First-principles data

Experiment gives CaS (Fm-3m) at ambient pressure a heat capacity of 47.4 J/(mol K) (single crystal, 298 K). Experiment gives CaS (cubic, Fm-3m) at ambient pressure a linear thermal expansion coefficient of 14.8 10⁻⁶/K (273 to 1123 K) and a standard entropy of 56 J/(mol K). B1 calcium sulfide (CaS) (external pressure of 2 GPa) was studied in PBEsol, where its coefficient of linear expansion at 300 K averaged over the three principal axes equals 11.59 ppm/K, its Grüneisen parameter at 300 K equals 1.395, its heat capacity at 300 K under constant pressure equals 46.30 J/(mol K) and its entropy at 298.15 K equals 53.90 J/(mol K).
In the lab, BeTe (F-43m) shows a linear thermal expansion coefficient of 7.66 10⁻⁶/K (zinc blende, 300 K). Within PBEsol, B3 beryllium telluride (BeTe) is found to have a coefficient of linear expansion at 300 K averaged over the three principal axes of 7.359 ppm/K, a Grüneisen parameter at 300 K of 0.863, a heat capacity at 300 K under constant pressure of 41.30 J/(mol K) and an entropy at 298.15 K of 52.72 J/(mol K).
When KF (Fm-3m) is measured, the linear thermal expansion coefficient is 30 10⁻⁶/K, the Grüneisen parameter is 1.45 (298.15 K, thermodynamic), the heat capacity is 48.98 J/(mol K) (298.15 K) and the standard entropy is 66.57 J/(mol K) (298 K). Within PBEsol, KF in Fm-3m is found to have a coefficient of linear expansion at 300 K averaged over the three principal axes of 33.45 ppm/K, a Grüneisen parameter at 300 K of 1.617, a heat capacity at 300 K under constant pressure of 49.54 J/(mol K) and an entropy at 298.15 K of 66.54 J/(mol K).
Experimentally, NaCl (Fm-3m) has a linear thermal expansion coefficient of 40 10⁻⁶/K (cubic, single crystal, 298 K), a Grüneisen parameter of 1.58 (298 K, thermodynamic Grüneisen parameter), a heat capacity of 50.5 J/(mol K) (halite, 300 K) and a standard entropy of 72.1 J/(mol K) (halite, 298.15 K). Within PET-OMAD-S (machine-learned potential), halite (sodium chloride) (NaCl) is found to have a coefficient of linear expansion at 300 K averaged over the three principal axes of 36.99 ppm/K, a Grüneisen parameter at 300 K of 1.547, a heat capacity at 300 K under constant pressure of 50.34 J/(mol K) and an entropy at 298.15 K of 72.32 J/(mol K).
Within PET-OMAD-S (machine-learned potential), Y2AsPO8 in I-4m2 is found to have a coefficient of linear expansion at 300 K averaged over the three principal axes of 4.733 ppm/K, an α_⊥c(300 K) of 4.782 ppm/K, an α_c at 300 K of 4.636 ppm/K, a Grüneisen parameter at 300 K of 0.795, a heat capacity at 300 K under constant pressure of 213.7 J/(mol K) and an entropy at 298.15 K of 212.8 J/(mol K).
Within PBEsol, ZnCd3Se4 in P-43m is found to have a coefficient of linear expansion at 300 K averaged over the three principal axes of 5.032 ppm/K, a Grüneisen parameter at 300 K of 0.560, a heat capacity at 300 K under constant pressure of 192.24 J/(mol K) and an entropy at 298.15 K of 330.96 J/(mol K).
Within PET-OMAD-S (machine-learned potential), Zr3TiNi4Sn4 in P-43m is found to have a coefficient of linear expansion at 300 K averaged over the three principal axes of 9.085 ppm/K, a Grüneisen parameter at 300 K of 1.597, a heat capacity at 300 K under constant pressure of 284.3 J/(mol K) and an entropy at 298.15 K of 373.9 J/(mol K).
Measurements on LiH (Fm-3m) find a linear thermal expansion coefficient of 42 10⁻⁶/K (298 K, X-ray lattice constant), a heat capacity of 27.9 J/(mol K) (298.15 K) and a standard entropy of 20 J/(mol K) (cubic). Within PBEsol, B1 lithium hydride (LiH) (remark: doubtful) is found to have a coefficient of linear expansion at 300 K averaged over the three principal axes of 27.67 ppm/K, a Grüneisen parameter at 300 K of 1.099, a heat capacity at 300 K under constant pressure of 27.40 J/(mol K) and an entropy at 298.15 K of 17.972 J/(mol K).
B2PN in Cm was studied in PBEsol, where its coefficient of linear expansion at 300 K averaged over the three principal axes equals 3.419 ppm/K, its Grüneisen parameter at 300 K equals 0.931, its heat capacity at 300 K under constant pressure equals 52.16 J/(mol K) and its entropy at 298.15 K equals 31.204 J/(mol K).
As measured, AgBr (Fm-3m) at ambient pressure has a linear thermal expansion coefficient of 33.8 10⁻⁶/K (single crystal, 300 K), a Grüneisen parameter of 2.28 (expansion), a heat capacity of 52.4 J/(mol K) (298 K) and a standard entropy of 107.1 J/(mol K) (298.15 K). rocksalt silver bromide (AgBr) in Fm-3m (external pressure of 8 GPa) was studied in PET-OMAD-S (machine-learned potential), where its coefficient of linear expansion at 300 K averaged over the three principal axes equals 14.73 ppm/K, its Grüneisen parameter at 300 K equals 1.968, its heat capacity at 300 K under constant pressure equals 49.98 J/(mol K) and its entropy at 298.15 K equals 95.20 J/(mol K).
Within PBEsol, Al3InN4 in Cm is found to have a coefficient of linear expansion at 300 K averaged over the three principal axes of 3.237 ppm/K, a Grüneisen parameter at 300 K of 0.743, a heat capacity at 300 K under constant pressure of 133.12 J/(mol K) and an entropy at 298.15 K of 109.12 J/(mol K).
Within PET-OMAD-S (machine-learned potential), ZnCdTe2 in P-4m2 is found to have a coefficient of linear expansion at 300 K averaged over the three principal axes of 7.711 ppm/K, a Grüneisen parameter at 300 K of 0.770, a heat capacity at 300 K under constant pressure of 97.32 J/(mol K) and an entropy at 298.15 K of 175.48 J/(mol K).
As measured, RbO3Cl (R3m) has a heat capacity of 103.2 J/(mol K) (298 K) and a standard entropy of 152 J/(mol K) (298 K). RbO3Cl in R3m was studied in PBEsol (remark: doubtful), where its coefficient of linear expansion at 300 K averaged over the three principal axes equals 62.47 ppm/K, its Grüneisen parameter at 300 K equals 1.325, its heat capacity at 300 K under constant pressure equals 101.95 J/(mol K) and its entropy at 298.15 K equals 152.50 J/(mol K).
Measurements on RbCl (Fm-3m) find a linear thermal expansion coefficient of 38.13 10⁻⁶/K (powder, 293 to 463 K, X-ray diffraction), a Grüneisen parameter of 1.57 (NaCl structure, 298 K, thermodynamic), a heat capacity of 52.4 J/(mol K) (298.15 K, evaluated compilation) and a standard entropy of 95.9 J/(mol K) (298 K). Within PET-OMAD-S (machine-learned potential), rock-salt RbCl in Fm-3m is found to have a coefficient of linear expansion at 300 K averaged over the three principal axes of 37.44 ppm/K, a Grüneisen parameter at 300 K of 1.565, a heat capacity at 300 K under constant pressure of 51.62 J/(mol K) and an entropy at 298.15 K of 95.90 J/(mol K).
Within PBEsol, Pb4SeS3 in Pm-3m is found to have a coefficient of linear expansion at 300 K averaged over the three principal axes of 23.13 ppm/K, a Grüneisen parameter at 300 K of 2.623, a heat capacity at 300 K under constant pressure of 205.04 J/(mol K) and an entropy at 298.15 K of 375.84 J/(mol K).
Measurements on NaF (Fm-3m) at ambient pressure find a linear thermal expansion coefficient of 36 10⁻⁶/K (293 K) and a heat capacity of 46.8 J/(mol K) (298 K). Measurements on NaF (NaCl structure, Fm-3m) at ambient pressure find a Grüneisen parameter of 1.51 (from thermal data). Measurements on NaF (villiaumite, Fm-3m) at ambient pressure find a standard entropy of 51.3 J/(mol K). Within PBEsol, villiaumite (sodium fluoride) (NaF) (external pressure of 1.5 GPa) is found to have a coefficient of linear expansion at 300 K averaged over the three principal axes of 27.51 ppm/K, a Grüneisen parameter at 300 K of 1.517, a heat capacity at 300 K under constant pressure of 46.44 J/(mol K) and an entropy at 298.15 K of 49.36 J/(mol K).
Within PBEsol, SrCaS2 in P4/mmm is found to have a coefficient of linear expansion at 300 K averaged over the three principal axes of 13.96 ppm/K, a Grüneisen parameter at 300 K of 1.514, a heat capacity at 300 K under constant pressure of 95.36 J/(mol K) and an entropy at 298.15 K of 125.84 J/(mol K).
OsAl2 in I4/mmm was studied in PBEsol, where its coefficient of linear expansion at 300 K averaged over the three principal axes equals 7.172 ppm/K, its Grüneisen parameter at 300 K equals 1.688, its heat capacity at 300 K under constant pressure equals 65.01 J/(mol K) and its entropy at 298.15 K equals 69.06 J/(mol K).
Rb2PdC2 in P-3m1 was studied in PET-OMAD-S (machine-learned potential), where its coefficient of linear expansion at 300 K averaged over the three principal axes equals 21.19 ppm/K, its Grüneisen parameter at 300 K equals 1.180, its heat capacity at 300 K under constant pressure equals 108.30 J/(mol K) and its entropy at 298.15 K equals 182.95 J/(mol K).
Within PET-OMAD-S (machine-learned potential), B1 strontium selenide (SrSe) is found to have a coefficient of linear expansion at 300 K averaged over the three principal axes of 18.03 ppm/K, a Grüneisen parameter at 300 K of 1.670, a heat capacity at 300 K under constant pressure of 49.86 J/(mol K) and an entropy at 298.15 K of 82.30 J/(mol K).
Ga4SbN3 in P-43m was studied in PBEsol, where its coefficient of linear expansion at 300 K averaged over the three principal axes equals 6.831 ppm/K, its Grüneisen parameter at 300 K equals 1.019, its heat capacity at 300 K under constant pressure equals 172.56 J/(mol K) and its entropy at 298.15 K equals 207.36 J/(mol K).